First-principles data

Compound  Symmetry  Case  Theory  Remark  Result  observed
CaNiN (calcium nickel nitride)  P4/mmm, no. 123  -  r2SCAN+rVV10  -  volume 15 Å³/atom  CaNiN (P42/mmc): volume 14.98 Å³/atom (diffraction)
Ba2LaSbO6  R-3  -  r²SCAN  without LO-TO splitting  maximum zone-center phonon frequency (no LO-TO splitting) 721 cm⁻¹  -
TiVFe2  P4/mmm, no. 123  -  GGA-PBE  -  DOS within ~0.2 eV of EF 0.868 states/eV per atom; mean Fermi velocity ⟨vF⟩ 2.762 10⁵ m/s; spin polarization near the Fermi level 61.85 %; max. atomic spin moment ms 0.788 Bohr magnetons  -
rock-salt magnesium sulphide  -  -  GW (G0W0 from PBE)  -  theoretical direct band gap 5.261 eV  -
ZrVGe  I4/mmm, no. 139  -  r²SCAN  -  theoretical electronic band gap 0.0 eV  -
IrSeBr  Pnma  no spin  r2SCAN+D4  -  calculated density 8.69 g/cc  -
Cs7Li2Si2O8(010) surface  P-1, no. 2  -  GGA-PBE  -  surface formation energy 0.1 J m-2  -
KMgP  P4/nmm  carriers: electrons  PBEsol, with HSE06's band energies  -  electron mobility μe along the most favorable axis, from full electron–phonon matrix elements 230 cm² V⁻¹ s⁻¹; μn in the basal plane of a hexagonal, trigonal or tetragonal structure 230 cm² V⁻¹ s⁻¹; electron mobility along [001] (tetragonal) or [0001] (trigonal or hexagonal) 180 cm² V⁻¹ s⁻¹; electron weighted mobility μw (mobility × DOS mass^(3/2)) 23 cm² V⁻¹ s⁻¹; electron momentum relaxation time 29 fs; absolute value of the Seebeck coefficient S at n = 10¹⁸ cm⁻³ (n-type, same model) 270 μV K⁻¹  -
Cs2PtC2  P-3m1, no. 164  -  r2SCAN+rVV10  -  theoretical electronic band gap 1.4 eV  -
ScCl3 (scandium(III) chloride)  P6_3/mmc, no. 194  -  HSE06+D3  -  theoretical electronic band gap 4.0 eV  -
LaB6 (lanthanum hexaboride)  Pm-3m, no. 221  +3% uniaxial strain along [001]  r²SCAN  -  DOS within ~0.2 eV of EF 0.132 states/eV per atom; strain energy 13.21 meV per atom; uniaxial stress (+ tensile, − compressive) 13.49 GPa  -
Sr(O2)2 (strontium superoxide)  Immm, no. 71  -  r²SCAN  -  magnetization M 0.0 Bohr magnetons per atom  -
Li5CuN2  P6/mmm, no. 191  -  r²SCAN  -  calculated density 2.43 g/cc; E_compound − E_competing phases 7 meV per atom; E_coh 3.09 eV atom⁻¹  -
CaThAs2  R-3m, no. 166  -  HSE  -  magnetization M 0.0 Bohr magnetons per atom  -
YRhSn  P-62m, no. 189  -  r2SCAN+rVV10  -  calculated density 8.30 g/cc; E_compound − E_competing phases -68 meV per atom; E_coh 5.52 eV atom⁻¹; Fermi-level density of states 0.58 per eV per atom  -
Ir2GaGe3  P-4m2, no. 115  -  r²SCAN  -  magnetization M 0.0 Bohr magnetons per atom  -